Simulation summary

With r²SCAN, we obtain for AgGa2Y3 (P4/mmm) a Re(ε) at 633 nm of -2.2 and an Im(ε) at 633 nm of 27. With r²SCAN, we obtain for AlMnRh2 (Fm-3m) an average on-site IFC (Rh) of 176 N/m, an average on-site IFC (Mn) of 175 N/m and an average on-site IFC (Al) of 133 N/m. Calculations on electron carriers in As2Ge3Te6 (R3m) with r2SCAN+SOC (remark: The undoped crystal's own electrons and holes change the coefficient by 10 μV/K or more up to 10²⁰ per cm³ at 300 K, up to 10²⁰ at 600 K and up to 10²¹ at 900 K, and the second set's often at heavier doping and lower temperature too. Those values, of which some even have their sign reversed, hang on the overlap, and on giving electrons and holes the same relaxation time. r2SCAN can close a real gap. HSE06 gives these bands no gap) yield a Seebeck coefficient at 900 K and a carrier concentration of 1e+18 cm⁻³ of 24 uV/K and a Seebeck coefficient at 900 K and a carrier concentration of 1e+19 cm⁻³ of 23 uV/K. With PBEsol, we obtain for RbMgH3 (rubidium magnesium hydride) (R-3m) a static dielectric constant κ of 8. Calculations on Pmmn RuB2(110) on I-42d MgGeAs2(110) with r2SCAN+rVV10 with HSE06 band edges (remark: this method failed a lab check: a barrier's change between two metals on one substrate) yield an electron barrier height of 0.642 eV and a hole barrier height of 0.871 eV. With HSE06, we obtain for Br3Gd5O10Te2 (C2/m) a calculated energy band gap of 4.6 eV. Calculations on Fe4Ni3 (P6/mmm) with r²SCAN yield a d ln M/d ln V of 0.40. With PBEsol, we obtain for ordered Zr0.75Ti0.25N (P-6m2) a bulk elastic modulus of 267 GPa. With r²SCAN, we obtain for Au3Ba2Ge4In (P-4m2) a number of 5p electrons per indium atom in filled states of 2.1, a centroid of the occupied In 5p PDOS (EF = 0) of -4.23 eV, a number of 4s electrons per germanium atom in filled states of 1.6, a centroid of the occupied Ge 4s PDOS (EF = 0) of -8.30 eV, a number of 4p electrons per germanium atom in filled states of 3.2 and a centroid of the occupied Ge 4p PDOS (EF = 0) of -2.96 eV. Calculations on Au(i) in O71.43Ta28.57 glass (mean value for the sites sampled) with HSE06 (remark: this method failed its lab check; a learned potential made the glass) yield a U_eff = E(q+1) + E(q−1) − 2E(q) at q = +2 of -0.49 eV, a U_eff = E(q+1) + E(q−1) − 2E(q) at q = +1 of 2.72 eV and a U_eff = E(q+1) + E(q−1) − 2E(q) at q = 0 of -0.94 eV. Calculations on La4NiSn3 (Pmm2) with r²SCAN yield a shortest Ni–Sn distance of 2.72 angstrom, a dNN(Sn–Sn) of 3.03 angstrom, a shortest La–Ni distance of 3.15 angstrom and a shortest La–Sn distance of 3.23 angstrom. Calculations on Pnma HfSi(110) on Fm-3m NaCl(100) with r2SCAN+rVV10 yield a shortest interatomic distance across the interface of 2.59 angstrom and an interfacial dipole of 0.925 eV. Experimentally, unstrained Co3W (P63/mmc) has a volume of 11.69 Å³/atom (diffraction). Calculations on D019 Co3W (P63/mmc) (biaxial ε∥ = -1%, (0001) plane) with r2SCAN+rVV10 yield a volume of 11 Å^3/atom. Calculations on CdMg2O3 (P-3m1) (gap: HSE06, wavelength: 589, thickness: 500) with an independent-particle absorption spectrum (r2SCAN, shifted to HSE06's gap) yield a calculated optical absorption edge minus bandgap of 0.35 eV, an optical constant n at 589 nm of 1.92 and a birefringence (λ = 589 nm) of 0.065. With r²SCAN, we obtain for Ag2AsPSr2 (P-6m2) a hull distance of 5 meV/atom, a crystal binding energy relative to isolated atoms of 3.50 eV per atom and a theoretical density of 5.70 g cm⁻³. Calculations on Bi2Mg (C2/m) with r2SCAN+rVV10 yield a Re(ε) at 633 nm of -7.7 and an Im(ε) at 633 nm of 15. Calculations on Mn3NPt (P-4m2) with PBEsol yield a density of states within about 0.4 eV of the Fermi energy of 0.814 states/eV per atom and a maximum site-projected spin moment of 2.568 μ_B. Calculations on La2O2S (lanthanum oxysulfide) (P63/mmc) (600 K) with r²SCAN yield a frequency at 50% cumulative lattice thermal conductivity of 60 cm^-1 and a frequency at 90% cumulative lattice thermal conductivity of 137 cm^-1. Calculations on BiInMg4 (P4/mmm) with r²SCAN yield a volume of 27 Å^3/atom. Calculations on Al2CuGaN5P (P1) with r²SCAN yield a volume of 10 Å^3/atom. With r²SCAN, we obtain for Co2FeSi (P4/mmm) a bulk elastic modulus of 209 GPa. With r2SCAN+rVV10, we obtain for the orthorhombic Pd2B (010)/rhombohedral La4Ti3O12 (01-12) interface (remark: this method failed a lab check: work of separation) a work of separation W_sep of 1.28 J m-2. In experiments on CuGaSe2 (chalcopyrite, I-42d), the band gap is 1.68 eV. With HSE06, we obtain for CuGaSe2 (R-3m) a calculated energy band gap of 1.0 eV. Calculations on ScMoB4 (P6/mmm) with r²SCAN yield a mean Bader effective charge QB of Sc of 1.52 e, a mean Bader effective charge QB of Mo of 1.08 e and a mean Bader effective charge QB of B of -0.65 e.